DFT results

Compound  Symmetry  Functional  Remark  Result  measured
Ga2Te2Se  Imm2, orthorhombic  r2SCAN  -  r2SCAN gap without SOC 1.43 eV  Ga2Te2Se (defect zincblende with ordered vacancy planes, F-43m): band gap = 1.22 eV (optical transmission and reflectance)
AgCa2LiCl6  R3, rhombohedral  PBEsol  without LO-TO splitting  highest phonon wavenumber at q = 0 (without LO–TO splitting) 254 cm-1  -
Nb8PdSi2Sb4  I-42m  r2SCAN  -  V_zz at the Nb nucleus 5.01 ×10²¹ V/m²; EFG asymmetry parameter η at the Nb site 0.54; absolute value of the nuclear quadrupole coupling constant of niobium 38.7 MHz; highest-frequency Nb NQR line 6.30 MHz; V_zz at the Pd nucleus -1.26 ×10²¹ V/m²; EFG asymmetry parameter η at the Pd site 0.00  -
Pd6Sr2As  C2/m, monoclinic  r2SCAN  -  shear elastic modulus 29 GPa; Young's modulus 81 GPa  -
Sr2MnRh4Ge3  P-4m2  r2SCAN  -  heat of formation -0.72 eV atom⁻¹  -
Ni8La2As  Amm2, orthorhombic  r2SCAN  -  resistivity–mean free path product along the worst axis 61.1 ×10⁻¹⁶ Ω m²  -
Zn3Mg3Ni4Sr2  P6/mmm, hexagonal  AM05  -  density of electronic states g(E) within roughly 0.4 eV on either side of the Fermi level 0.517 states/eV per atom; energy relative to the ordered Cmmm structure 6.929 meV atom⁻¹  -
Fe3Sr8N8  C2/m, monoclinic  r2SCAN  -  average Sr Bader charge 1.43 e; average Fe Bader charge 0.55 e; average N Bader charge -1.63 e  -
Cd4Te3Se  Pmm2  r2SCAN+rVV10  -  volumetric mass density 5.74 g cm⁻³; energy above the lowest-energy combination of other phases 8 meV atom⁻¹; cohesive energy per atom 2.50 eV atom⁻¹  -
CaMnP4O12  C2/c  r2SCAN+U  -  vibrational free energy F_vib at T = 50 K 95 meV atom⁻¹; vibrational free energy F_vib at T = 100 K 94 meV atom⁻¹; vibrational free energy F_vib at T = 200 K 86 meV atom⁻¹; vibrational free energy F_vib at T = 298 K 71 meV atom⁻¹; vibrational free energy F_vib at T = 600 K -3 meV atom⁻¹; vibrational free energy F_vib at T = 1000 K -152 meV atom⁻¹  -
film of cubic Ba2MgWO6(111) on rhombohedral Sb2Te3(0001)  -  r2SCAN+rVV10  -  work of separation W_sep 0.41 J/m²; shortest nearest-neighbor distance across the interface 2.89 angstrom; interface dipole potential -0.43 eV  -
Ru5Nb2MgB2  P4/mbm, tetragonal  r2SCAN  -  real part of the relative permittivity at 633 nm 14; imaginary part of the dielectric function at 633 nm 30  -